Calculated properties

- Sc2RhZn16 (R3m): r²SCAN ΔEf -0.26 eV/atom
- CaVSb2 (R3m): optB86b-vdW (remark: doubtful: it includes the strain energy of another functional's geometry) ΔEf -0.34 eV/atom
- Gd2Co2Cu (Immm): r²SCAN ΔEf -0.08 eV/atom
- As4Se4I3Br (Cm): r2SCAN+D3(BJ) ΔEf -0.31 eV/atom
- Ac2HfP2N6 (R-3m): r²SCAN ΔEf -1.46 eV/atom
- CdCl2 (R-3m): HSE06+D3 ΔEf -1.30 eV/atom [expt.: formation enthalpy -1.35 eV/atom (298 K, thermochemical tables)]
- CaBiSbO6 (P312): SCAN ΔEf -1.78 eV/atom
- Y3CTe2 (Immm): r2SCAN+rVV10 ΔEf -1.21 eV/atom
- Zn3TeN4 (I-42m): r2SCAN+D3(BJ)+SOC ΔEf 0.12 eV/atom
- GdScS3 (Pnma): PBE0 ΔEf -2.23 eV/atom
- Hf2ZrTiO8 (P-42m): LAK ΔEf -3.75 eV/atom
- Ti3ZrC3 (Cmcm): SOGGA ΔEf -0.80 eV/atom